TaMoN2 in P-6m2; GGA-PBEsol; cell parameter a: 2.889 Å; cell parameter along the c axis: 5.684 Å
MnMgI₆ in R3; r2SCAN+rVV10, averaged at 300 K; average effective mass of holes: 1.18 m_e
CsZr2Te6 in Immm; DFT-LDA; atomic volume: 31.3 Å³/atom
Ga₄Ba₇As₉ in Pmmn, point defect Ge_As (site 5 of 5), 1 of 18 replaced; GGA-PBE (remark: doubtful); near-Fermi-level density of states (DOS, window half-width ≈ 0.4 eV): 0.163 states/eV per atom
Tl2Sr2CoO7 in P-421m; r²SCAN; crystallographic density D_x: 6.17 g/cm3; atomisation energy per atom: 4.26 eV/atom
SnGe in I2₁2₁2₁; DFT-LDA; near-Fermi-level density of states (DOS, window half-width ≈ 0.2 eV): 0.058 states/eV per atom
ZrSiO4 in Pmma; r²SCAN (remark: doubtful); harmonic mean of the directional hole effective masses: 1.559 m_e
rhombohedral perovskite AlLaO₃; HSE; calculated VBM–CBM gap: 5.48 eV; vs experiment: band gap 5.6 eV (single crystal, optical measurement)
hexagonal La2O3 in P-3m1, +1.5% biaxial strain in the (10-10) plane; GW (G0W0@PBE); calculated lowest direct band-gap energy E_dir: 5.800 eV; vs experiment: La2O3 (C-form, Ia-3): optical gap 5.6 eV (film, onset of strong absorption, UV absorption edge)
TiZrBa₂O₆ in Fm3̄m; r²SCAN (remark: without LO-TO splitting); highest optical phonon frequency at Γ: 779 cm-1
LuSrAgTe₃ in Cmcm; r2SCAN+rVV10; crystallographic density D_x: 6.99 g/cm3; atomisation energy per atom: 4.22 eV/atom
Ba2TaO3(BO3) in P-1; r²SCAN; G-modulus: 40 GPa; elastic modulus: 104 GPa
NiTi₄H₅ in Imm2; r²SCAN; atomic volume: 8.9 Å³/atom
Pd₂BaAs₂ in I4/mmm; r²SCAN; formation energy from the elements: -0.85 eV/atom
nickeline (NiAs) in P6₃/mmc, (0001) plane strained biaxially by +1%; revPBE (remark: doubtful); average Fermi velocity: 4.911 10⁵ m/s
ZnIr₃VTi in P4/nmm; r²SCAN; incompressibility: 251 GPa
Bi₄Y₃Sr in Pm3̄m; r²SCAN; atomic volume: 33.1 Å³/atom
hcp Ru in P63/mmc; DFT-LDA; wavenumber of the lowest-lying optical phonon at the Brillouin zone centre (negative if imaginary): 200.2 cm-1
AlGaN₂ in R3m; GGA-PBEsol; wavenumber of the lowest-lying optical phonon at the Brillouin zone centre (negative if imaginary): 175.4 cm-1; mean phonon thermal conductivity κ_ph at a temperature of 300 K: 143.1 W/(m·K); κ_L perpendicular to c at room temperature: 160.8 W/(m·K); phonon thermal conductivity along the c-axis at room temperature: 107.9 W/(m·K); direction-averaged lattice contribution to the thermal conductivity at room temperature with every element isotopically pure: 155.0 W/(m·K)
Cd₂ZrF₈·6H₂O in C2/c; derived from perturbation theory for the dielectric response (r2SCAN); highest principal index of refraction: 1.54; largest principal component of the Born dynamical charge on zirconium: 4.68 e
fergusonite NbLuO₄ in C2/c; DD-r2SCANH with spin-orbit coupling; difference between the lowest direct and fundamental band gaps (E_dir − E_g) in DD-r2SCANH: 0.10 eV
AlInO₃ in R3m, (0001) plane strained biaxially by -1.5%; WC; calculated lowest direct band-gap energy E_dir: 2.616 eV
MnLiOF₂ in Cc; r²SCAN; net magnetization: 0.00 Bohr magnetons per atom
PdCaH in P2₁3; r²SCAN; atomic volume: 15.2 Å³/atom